DFT results

| Compound | Space group | lab value | Method | Remark | Result |
|---|---|---|---|---|---|
| cubic perovskite BaMoO3 | - | - | PBEsol | - | computed band gap Eg 0.00 eV |
| Ni3Sn2P2 | R-3m | - | PBEsol | without LO-TO splitting | ω_max(Γ) 402 1/cm |
| Ag1 Nb1 Rb2 S4 | Fddd | volume = 29.60 Å³/atom (diffraction) | r²SCAN | - | mean atomic volume 30.1 A^3/atom |
| As1 Lu1 Pd1 | P63/mmc | - | a learned potential, quasi-harmonic to first order, on a structure that the potential relaxed and DFT didn't | - | direction-averaged linear CTE at 300 K (MLIP) 11.8 ×10⁻⁶ K⁻¹; average linear CTE (300–1000 K, MLIP) 12.0 ×10⁻⁶ K⁻¹; average Grüneisen parameter at 300 K from a machine-learning potential 1.90; thermal pressure coefficient at 300 K from a machine-learning potential 4.03 MPa/K; αa(300 K) from a machine-learned interatomic potential 10.2 ×10⁻⁶ K⁻¹; MLIP-predicted axial thermal expansion coefficient αb at 300 K 10.2 ×10⁻⁶ K⁻¹ |